Simulation summary

compound & symmetry & system & functional & atomic volume [Å^3/atom] & measured \\
\hline
3C-SiC & F-43m & +2% uniaxial strain along [110] & Vashishta (force field) & 10.4 & unstrained SiC (F-43m): volume = 10.35 Å³/atom (diffraction) \\
cadmium diarsenide (CdAs2) & I4_122 & - & r2SCAN+rVV10 & 24.9 & - \\
Ba4I2S3 & C2/m & - & r2SCAN+rVV10 & 39.5 & - \\
BN & F-43m & - & SevenNet-0+D3(BJ) (machine-learned potential) & 5.8 & volume = 5.91 Å³/atom (diffraction) \\
NaScSe2 & R-3m & - & PET-OMAD-S (machine-learned potential) & 22.5 & - \\
zinc-blende CdTe & F-43m & at 1.5 GPa & PBEsol & 33.1 & CdTe (F-43m) at ambient pressure: volume = 34.01 Å³/atom (diffraction) \\
indium aluminum nitride (InAl2N3) & I-4m2 & -1.5% (001) biaxial strain & PET-OMat-S (machine-learned potential) & 12.1 & - \\
rubidium sodium rhodium fluoride (Rb2NaRhF6) & Fm-3m & - & PET-OMat-S (machine-learned potential) & 16.1 & volume = 15.31 Å³/atom (diffraction) \\